Simulation summary

[r2SCAN] trigonal Mg4Nb2O9 in P-3c1, XPS O 1s signal, reference: IrO2, in space group 136: binding energy with respect to the top of the valence band = 527.84 eV, core-level shift = -2.16 eV, initial-state contribution to the core-level shift = -3.92 eV, final-state contribution to the CLS = 1.76 eV
[dielectric-dependent PBE0] amorphous Sn0.8Ga0.2O1.9/Si (remark: a learned potential made the glass; this method failed its lab check): computed Eg of the dielectric = 3.061 eV
[r²SCAN+U+rVV10] CsNaMnBr4 in P21/m: cesium electric field gradient (Vzz) = -4.11 ×10²¹ V/m², EFG asymmetry (Cs) = 0.35, magnitude of the Cs quadrupole coupling constant = 0.341 MHz, position of the highest-frequency peak in the cesium NQR spectrum = 0.072 MHz, sodium electric field gradient (Vzz) = -0.65 ×10²¹ V/m², EFG asymmetry (Na) = 0.47
[optB88-vdW] MnV2O4 in Fd-3m: spin moment per Mn atom = 3.68 μB, spin moment per V atom = 1.38 μB [measured: ordered moment = 4.2 μB (for Mn, roughly, at 5 K, by neutron diffraction, on a powder), ordered moment = 1.3 μB (for V, roughly, at 5 K, by neutron diffraction, on a powder)]